First-principles data

PBE+D3 gives Ba3Gd2P4S16 (Pbcn) an energy of formation of -1.3 eV/atom.

r²SCAN+rVV10 gives KLaSiS₄ (P2₁/m, monoclinic) an energy of formation of -1.7 eV/atom.

r²SCAN+rVV10 gives RbAuH₂F₈ (C2/m, monoclinic) an energy of formation of -1.7 eV/atom.

r²SCAN0 predicts that B2 NiGa has an energy of formation of -0.4 eV/atom. When it is measured, the formation enthalpy is -91 kJ/mol (B2).

r²SCANh predicts that K₂CdSnTeSeS₂ (P1, triclinic) has an energy of formation of -1.0 eV/atom.

r2SCAN meta-GGA gives Ca₂Al₂Sn₂O₉ (Pbcn, orthorhombic) an energy of formation of -2.8 eV/atom.

r2SCAN meta-GGA gives Ta2Pd9Cu (P4/mmm) an energy of formation of -0.4 eV/atom.

DFT (PBEsol) gives W₃OsS₄ (P1̄, triclinic) an energy of formation of -0.3 eV/atom.

r2SCAN meta-GGA predicts that Ga₂AlB₃ (C2/m, monoclinic) has an energy of formation of 0.0 eV/atom.

r2SCAN meta-GGA predicts that PaOCl₂ (Pbam, orthorhombic) has an energy of formation of -2.9 eV/atom.

r²SCAN+rVV10 gives NaErTi2O6 (Pmn21) an energy of formation of -3.4 eV/atom.

r2SCAN meta-GGA gives LaHgSi (Cmcm, orthorhombic) an energy of formation of -0.6 eV/atom.

r²SCAN+rVV10 predicts that Co₄Ni (I4/m, tetragonal) (remark: doubtful: it includes the strain energy of another functional's geometry) has an energy of formation of 0.0 eV/atom.

MS2 gives NdB6 (Pm-3m) an energy of formation of -0.5 eV/atom. In experiments on NdB6 (Pm-3m), the formation enthalpy is -327 kJ/mol (at 298 K).

r2SCAN meta-GGA predicts that Ba2SrPd (Immm) has an energy of formation of -0.4 eV/atom.

r2SCAN meta-GGA predicts that Eu₄PdPt₃ (Pmm2, orthorhombic) has an energy of formation of -1.0 eV/atom.

WC predicts that CaGaIn (P6₃/mmc, hexagonal) (remark: doubtful: it includes the strain energy of another functional's geometry) has an energy of formation of -0.5 eV/atom.

optB88-vdW predicts that an ultrathin sheet of Hf₄ZrS₄Se₆ (Cm, monoclinic) (1 layer thick) (remark: doubtful: it includes the strain energy of another functional's geometry) has an energy of formation of -1.5 eV/atom.

HSE06+D3(BJ) predicts that Ti₂H₃Br₃ (Amm2, orthorhombic) (remark: doubtful: it includes the strain energy of another functional's geometry) has an energy of formation of -0.7 eV/atom.

r²SCAN+rVV10 predicts that KLiCdS₂ (C2/m, monoclinic) has an energy of formation of -1.2 eV/atom.

r2SCAN meta-GGA predicts that TaFeNiPt (Pmmm, orthorhombic) has an energy of formation of -0.3 eV/atom.

PET-OMAD-S (machine-learned potential) gives Ba₄Ca₄GaSn₃ (P1, triclinic) an energy of formation of -0.4 eV/atom.

r2SCAN meta-GGA gives LiBC₈ (C2/m, monoclinic) an energy of formation of -0.1 eV/atom.

r2SCAN meta-GGA predicts that marcasite CoS₂ has an energy of formation of -0.5 eV/atom. Experimentally, CoS2 (cattierite, Pa-3) has a formation enthalpy of -32.1 kcal/mol (298 K).

r2SCAN meta-GGA gives MgZn₂O₃ (Imm2, orthorhombic) an energy of formation of -2.0 eV/atom.

r2SCAN meta-GGA gives Ti2Co3 (I4/mmm) an energy of formation of -0.3 eV/atom.

DFT-LDA predicts that Ag₄CaP₂ (R3̄m, rhombohedral) has an energy of formation of -0.3 eV/atom.

HSE06 hybrid DFT gives V₆SiAs (Pm3̄, cubic) an energy of formation of -0.6 eV/atom.

r2SCAN meta-GGA predicts that SrCaMg (I4mm, tetragonal) has an energy of formation of 0.0 eV/atom.

rVV10 predicts that SnIrSSe₃ (Pm, monoclinic) has an energy of formation of -0.3 eV/atom.

r2SCAN meta-GGA gives Ag3CuF8 (R-3m) an energy of formation of -1.5 eV/atom.

r2SCAN meta-GGA predicts that Nb₂GeSiSb₂ (P4̄m2, tetragonal) has an energy of formation of -0.4 eV/atom.